{"formula": "wurtzite CdS", "sg": "P63mc", "case": "Ir substituting for Cd, 1 in 18", "xc": "r2SCAN", "a-axis length [Å]": 4.146, "c lattice constant [Å]": 6.748, "average bond length at the dopant site (4 nearest neighbors) [Å]": 2.381, "lattice volume change on a per-atom basis [%]": -1.152}
{"formula": "hexagonal GOS", "sg": "P-3m1", "case": "under biaxial strain of +2.25% in the (11-20) plane", "experiment": "unstrained Gd2O2S (P-3m1): a = 3.852 Å (powder XRD), density 7.34 g/cm³", "xc": "PBEsol", "a-axis length [Å]": 3.868, "c lattice constant [Å]": 6.744, "mass density [g/cm^3]": 7.344, "mean distance to the closest neighbouring atom [Å]": 2.406, "smallest first-neighbour distance of gadolinium [Å]": 2.283, "maximum distance from Gd to its first-shell neighbors [Å]": 2.334}
{"formula": "monoclinic SnGe3O8", "sg": "C2/m", "case": "uniaxial strain ε = -1% along [100]", "xc": "r2SCAN", "a-axis length [Å]": 8.867, "lattice parameter b [Å]": 5.949, "c lattice constant [Å]": 4.537, "mass density [g/cm^3]": 6.448, "mean distance to the closest neighbouring atom [Å]": 1.903, "smallest first-neighbour distance of germanium [Å]": 1.876}
{"formula": "cubic NiAl7 intermetallic", "sg": "Fm-3m", "case": "Sn at the Al position (Sn(Al)) (next to 12 Al), on 1 of 28 sublattice sites", "xc": "r2SCAN", "a-axis length [Å]": 7.855, "average bond length at the dopant site (12 nearest neighbors) [Å]": 2.847, "lattice volume change on a per-atom basis [%]": 2.147}